## monoclinic AlGa3N4 (010) [wurtzite (11-20)] deposited on rhombohedral Ga2O3 (01-12)
r2SCAN+rVV10 results
interfacial work of separation: 3.24 J m⁻²
shortest film–substrate distance: 1.82 Å
potential step due to the interface dipole: -0.378 eV

## CaCo2Ga3 in Cmcm
r²SCAN results
magnetic moment per atom: 0.00 μB per atom

## Ga2Al2As2O9 in Pbam, Si_Ga defect
r2SCAN with HSE06 band edges results
free-to-bound emission linewidth at 300 K (hole capture in charge state 0): 0.78 eV

## AgIn2AsS2 in P-4m2
r²SCAN results
calculated energy gap: 0.30 eV

## bcc Na (110) deposited on cubic LaH2 (110), fit 3
r2SCAN+rVV10 results
interfacial work of separation: 0.631 J m⁻²
shortest film–substrate distance: 2.39 Å
Φ(Na) − Φ(LaH2): 1.17 eV

## SrGeRuO5 in C2/c
r²SCAN results
averaged Sr self-IFC: 121 N/m
averaged Ge self-IFC: 547 N/m
averaged Ru self-IFC: 498 N/m
averaged O self-IFC: 237 N/m

## YScRuO6 in P-31c
r²SCAN results
modulus of rigidity: 66.5 GPa
Young's modulus: 174 GPa
Poisson's ratio: 0.31
density: 4.85 g/cm3
bulk modulus −V(∂P/∂V): 146 GPa
universal anisotropic index: 0.60

## BaFe2Se3 in Pmc2_1
r2SCAN+rVV10 results
bulk modulus: 40 GPa
expt.: BaFe2Se3 (Pnma): bulk modulus = 33 GPa (powder, synchrotron X-ray diffraction in a diamond anvil cell with helium)